When zinc-blende BeSe (space group F-43m) (-2.25% biaxial strain in the (001) plane) is calculated with GW (G0W0 from PBE), the computed smallest direct gap is 5.868 eV. Measurements on unstrained BeSe (zincblende, F-43m) find a smallest direct gap of 5.5 eV (direct gap at zone centre).

We ran DFT (r2SCAN) on Na3SbSeS3 (space group R3m) and found that its computed smallest direct gap is 2.153 eV.

When 2H-WSe2 (space group P6_3/mmc) is calculated with GW (G0W0 from LDA) (remark: doubtful), the computed smallest direct gap is 1.924 eV. Experiment gives it a smallest direct gap of 1.62 eV (300 K, piezoreflectance).

When tetragonal CsSnP (space group P4/nmm) is calculated with hybrid DFT (HSE06), the computed smallest direct gap is 1.534 eV.